Simulation summary

LiSb3O4Br2 (space group Amm2) by PBEsol => static dielectric constant 37.9
LiCa2AgBr6 (space group R3), on the lattice of LiCa2AgCl6 by PBEsol => static dielectric constant 7.3
Ba2SrH3O3Br3 (space group R3, rhombohedral), +2% uniaxial strain along [11-20], other dimensions held by PBEsol => static dielectric constant 10.5
yttrium aluminium monoclinic (YAM) by r2SCAN => static dielectric constant 13.8
calcium orthogermanate (space group Pnma, orthorhombic) by r2SCAN => static dielectric constant 7.8
orthorhombic lanthanum indate (space group Pnma, orthorhombic), -2.25% uniaxial strain along [100] by PBEsol => static dielectric constant 26.8 [measured: unstrained LaInO3 (orthorhombic perovskite, Pnma): static permittivity 23.7 (single crystal)]
(H3O)2ZrF6 (space group C2/c, monoclinic) by r²SCAN and r²SCAN+rVV10 => static dielectric constant 7.6
YPSe2S2 (space group P-1, triclinic) by r²SCAN and r²SCAN+rVV10 => static dielectric constant 10.6
AlSbO3 (space group R-3, rhombohedral) by r²SCAN and r²SCAN+rVV10 => static dielectric constant 7.1
selenium dioxide (space group P42/mbc, tetragonal) by r²SCAN and r²SCAN+rVV10 => static dielectric constant 9.9
NbVO4 (space group P2/c, monoclinic) by r²SCAN+U and HSE06 => static dielectric constant 25.7
zinc-blende boron phosphide by r2SCAN => static dielectric constant 8.8 [measured: static permittivity 11 (cubic, 298 K)]
half-Heusler TiIrSb by r2SCAN => static dielectric constant 24.3
CsSbCl6 (space group R-3) by r2SCAN => static dielectric constant 5.7
Ba2CN2Br2 (space group C2/m, monoclinic), -0.5% biaxial strain in the (001) plane by PBEsol => static dielectric constant 8.2
Li4SrN2 (space group I41/amd, tetragonal) by PBEsol (remark: doubtful) => static dielectric constant 12.8
B20 ruthenium monosilicide by r2SCAN => static dielectric constant 49.8
RbDy2CuSe4 (space group Cmcm, orthorhombic) by r²SCAN and r²SCAN+rVV10 => static dielectric constant 14.2
Hg2Cd3SeS4 (space group I-4m2) by r²SCAN and r²SCAN+rVV10 => static dielectric constant 13.8
fluorite-type strontium chloride (space group Fm-3m, cubic) by r²SCAN and r²SCAN+rVV10 => static dielectric constant 7.0 [measured: static permittivity 9.19 (298 K)]
BaCu2Te2 (space group Pnma, orthorhombic) by r²SCAN and r²SCAN+rVV10 => static dielectric constant 16.2
ScAl4N5 (space group I-4m2, tetragonal) by PBEsol => static dielectric constant 9.6 [measured: Al0.8Sc0.2N (alloy, P63mc): static permittivity 14.6 (film, along c, 295 K, capacitance at 500 kHz)]
CdBe3Te4 (space group R3m, rhombohedral) by PBEsol => static dielectric constant 9.7
VRuAs (space group F-43m, cubic) by r2SCAN => static dielectric constant 45.0